First-principles data

With PET-OMAD-S (machine-learned potential), we obtain for rock-salt cesium iodide a volume of 55.6 A^3/atom. In experiments on CsI (Pm-3m), the volume is 47.62 Å³/atom (diffraction).
With DFT-r2SCAN, we obtain for LaYS2 (P4/mmm) a volume of 23.4 A^3/atom.